compound; space group; system; functional; remark; result; lab value
Na2TaBiO6; R3, No. 146; (10-10)-plane biaxial strain: +1.6%, cell clamped out of plane; PBEsol; -; "lowest zone-center optical phonon frequency (negative if imaginary) 52.42 cm⁻¹; mean clamped-ion dielectric constant 6.348; zero-frequency electronic refractive index (directional average) 2.519"; -
Co2Si; P-62m, No. 189; -; PET-OMat-S (machine-learned potential); -; lowest zone-center optical phonon frequency (negative if imaginary) 107.4 cm⁻¹; -
wurtzite BAs; -; under biaxial strain of +1% in the (10-10) plane; r2SCAN; -; "lowest zone-center optical phonon frequency (negative if imaginary) 139.3 cm⁻¹; direction-averaged lattice contribution to the thermal conductivity at 300 K 1005 W/(m·K); lattice thermal conductivity perpendicular to the c axis at 300 K 1095 W/(m·K); c-axis lattice thermal conductivity at 300 K 826.5 W/(m·K); isotopically pure lattice thermal conductivity κ_pure at 300 K, averaged over x, y and z 1156 W/(m·K)"; "BAs (zincblende, F-43m): thermal conductivity = 1000 W/(m K) (single crystal, grown by chemical vapor transport); unstrained BAs (F-43m): thermal conductivity = 2400 W/(m K) (295 K, nanosecond TDTR with no transducer); unstrained BAs (zincblende, F-43m): thermal conductivity = 1300 W/(m K) (single crystal, 298 K, nearly defect-free)"
C10H8BI2N2; P-1, No. 2; -; r2SCAN+D3(BJ); -; lowest zone-center optical phonon frequency (negative if imaginary) 28.23 cm⁻¹; -
ZnO; -; applied [1-100]–[11-20] shear of +3%; r2SCAN; -; lowest zone-center optical phonon frequency (negative if imaginary) 90.28 cm⁻¹; -
CaAgAs; I4/mmm, No. 139; in the CaLiAs lattice; r2SCAN; -; lowest zone-center optical phonon frequency (negative if imaginary) 72.91 cm⁻¹; -
Zr2TiAg; P4/mmm, No. 123; -; PET-MAD-S 1.6 (machine-learned potential); doubtful: it relaxed to a cell whose proportions differ from the given one's by over 8%; lowest zone-center optical phonon frequency (negative if imaginary) 112.7 cm⁻¹; -
anti-CdCl2-type Y2C; -; -; rev-vdW-DF2; -; lowest zone-center optical phonon frequency (negative if imaginary) 128.7 cm⁻¹; -
MgSc2SnN4; Pmm2, No. 25; -; PBEsol; -; lowest zone-center optical phonon frequency (negative if imaginary) 83.72 cm⁻¹; -
ordered GaAs0.5Sb0.5; P-4m2, No. 115; under biaxial strain of +2.25% in the (001) plane; PBEsol; -; "lowest zone-center optical phonon frequency (negative if imaginary) 47.90 cm⁻¹; direction-averaged lattice contribution to the thermal conductivity at 300 K 16.20 W/(m·K); lattice thermal conductivity perpendicular to the c axis at 300 K 17.35 W/(m·K); c-axis lattice thermal conductivity at 300 K 13.91 W/(m·K); isotopically pure lattice thermal conductivity κ_pure at 300 K, averaged over x, y and z 16.46 W/(m·K)"; -
Ti3Au; P4/mmm, No. 123; -; PET-OMAD-S (machine-learned potential); -; lowest zone-center optical phonon frequency (negative if imaginary) 95.52 cm⁻¹; -
ScY2Ga2N5; Imm2, No. 44; -; PBEsol; -; lowest zone-center optical phonon frequency (negative if imaginary) 56.98 cm⁻¹; -
CsPbBr3; Cmcm, No. 63; (010)-plane biaxial strain: +3.6%, cell clamped out of plane; PBEsol; -; "lowest zone-center optical phonon frequency (negative if imaginary) 18.33 cm⁻¹; mean clamped-ion dielectric constant 4.072; zero-frequency electronic refractive index (directional average) 2.018"; -
Sr2ScAg3; P4/mmm, No. 123; -; PBEsol; -; "lowest zone-center optical phonon frequency (negative if imaginary) 50.59 cm⁻¹; ρ_ab (phonon-limited, 300 K) 22.59 μΩ cm; phonon-limited resistivity along the c axis at 300 K 38.00 μΩ cm; λ_ep 0.364; conduction-electron mean free path at 300 K 5.689 nm"; -
ScCuSi; P6_3/mmc, No. 194; under biaxial strain of +1.6% in the (0001) plane; PBEsol; -; lowest zone-center optical phonon frequency (negative if imaginary) -174.6 cm⁻¹; -
WTi3N4; Cmm2, No. 35; -; PET-OMat-S (machine-learned potential); -; lowest zone-center optical phonon frequency (negative if imaginary) 239.2 cm⁻¹; -